r2SCAN gives Hf4TaN4 [I4/m] a volume of 12.5 A^3/atom.

r2SCAN predicts that rhombohedral CdZn5S4Te2 [R3, rhombohedral] has a volume of 23.2 A^3/atom.

r2SCAN predicts that orthorhombic yttrium indium oxide (YInO3) [Pnma, orthorhombic] has a volume of 12.9 A^3/atom. When YInO3 (P63cm) is measured, the volume is 13.86 Å³/atom (diffraction).

mBEEF gives rhombohedral Zr2PtNiSi2 [R3m, rhombohedral] a volume of 17.3 A^3/atom.

r2SCAN gives tetragonal Ir2PdGe [I4/mcm, tetragonal] a volume of 14.5 A^3/atom.

PBEsol predicts that CsOsF6 [R-3] (-3% uniaxial strain along [1-100]) (remark: doubtful: two programs disagree under PBEsol) has a volume of 18.0 A^3/atom.

r2SCAN gives tetragonal Ti4NbGe3 [I4/mcm, tetragonal] a volume of 16.1 A^3/atom.

PBEsol gives cubic Ta2NbRu [Fm-3m, cubic] a volume of 16.3 A^3/atom.

r2SCAN predicts that trigonal SrPtIrO6 [P312, trigonal] has a volume of 14.1 A^3/atom.

r2SCAN+rVV10 gives orthorhombic La4As3P [Cmmm, orthorhombic] a volume of 29.0 A^3/atom.

PBEsol predicts that Ba4Pt2CuAu [R3m] (2 + 2 superlattice) has a volume of 36.8 A^3/atom.

r2SCAN+D4 gives cubic gallium antimonide (biaxially strained by +1% in the (001) plane) a volume of 28.8 A^3/atom.